We ran BLYP on PtAu in P63/mmc and found that its atomic volume is 18.1 A^3/atom.

When Ni7ZnSb2As2 in #139 is calculated with r²SCAN, the atomic volume is 15.1 A^3/atom.

We ran r²SCAN on Cs2ThW3O12 in #166 and found that its atomic volume is 16.9 A^3/atom.

When La5Cr5O14 in #15 is calculated with r²SCAN+U, the atomic volume is 12.2 A^3/atom.

We ran r²SCAN on TiMnAs in #62 and found that its atomic volume is 14.6 A^3/atom.

When Ca3Ni2Zn3 in #62 is calculated with r²SCAN, the atomic volume is 20.3 A^3/atom.

When LiMg5NbO8 in #71 is calculated with HSE, the atomic volume is 10.2 A^3/atom.

We ran MS-B86bl on AlSiO3 in #162 and found that its atomic volume is 11.0 A^3/atom.

When Y2(SO4)3 in C2/c is calculated with r²SCAN, the atomic volume is 13.2 A^3/atom. As measured, Y2(SO4)3 (Pbcn) has a volume of 15.91 Å³/atom (diffraction).

We ran GGA-PBEsol on AlRh2Ni in #123 and found that its atomic volume is 12.6 A^3/atom.

We ran r²SCAN on Mg3Zn2O5 in #166 (at 2 GPa) and found that its atomic volume is 9.3 A^3/atom.

We ran r²SCAN on TaNb6 in #139 and found that its atomic volume is 18.0 A^3/atom.

We ran DFT-LDA on PdNi in #221 (remark: doubtful) and found that its atomic volume is 12.2 A^3/atom.

We ran r²SCAN on Sr2HoTaO6 in #225 and found that its atomic volume is 14.4 A^3/atom.

When FrVS2 in C2/c is calculated with r²SCAN+rVV10, the atomic volume is 30.4 A^3/atom.

We ran PET-OMat-S (machine-learned potential) on CuCoSnSe4 in #74 and found that its atomic volume is 21.3 A^3/atom.